Calculations on Rb2SnAs2 (#72) with r2SCAN+rVV10 yield a calculated direct band gap with SOC of 1.48 eV.
With r²SCAN, we obtain for CsSbTeO6 (#149) a calculated direct band gap with SOC of 3.66 eV.
Calculations on Ta3O7F (#65) with r²SCAN yield a calculated direct band gap with SOC of 3.42 eV.
Calculations on La3AuS6 (#2) with r2SCAN+rVV10 yield a calculated direct band gap with SOC of 1.26 eV.
Calculations on Ac(SH)S (#14) with r2SCAN+rVV10 yield a calculated direct band gap with SOC of 2.80 eV.
With r2SCAN+rVV10, we obtain for Sr2AuPaS5 (#36) a calculated direct band gap with SOC of 0.37 eV.
With r²SCAN, we obtain for Ca3USc2P6 (#12) a calculated direct band gap with SOC of 0.71 eV.
Calculations on AgAuH2F8 (#12) with r2SCAN+rVV10 yield a calculated direct band gap with SOC of 0.91 eV.
Calculations on AgSnAsS4 (#74) with r²SCAN yield a calculated direct band gap with SOC of 0.91 eV.
With r2SCAN+rVV10, we obtain for Tl2BiScS4 (#10) a calculated direct band gap with SOC of 0.97 eV.
Calculations on Bi3BO6 (#62) with r²SCAN yield a calculated direct band gap with SOC of 2.28 eV.
With r2SCAN+rVV10, we obtain for BaZnOTe (#186) a calculated direct band gap with SOC of 2.13 eV.
With r2SCAN+rVV10, we obtain for Pb2Te3 (#15) a calculated direct band gap with SOC of 0.31 eV.
With r²SCAN, we obtain for half-Heusler HfCoSb a calculated direct band gap with SOC of 2.01 eV.
Calculations on TlInS2 (#15) with r2SCAN+rVV10 yield a calculated direct band gap with SOC of 1.68 eV. When it is measured, the smallest direct gap is 2.58 eV (layered, 10 K, absorption and reflection spectroscopy).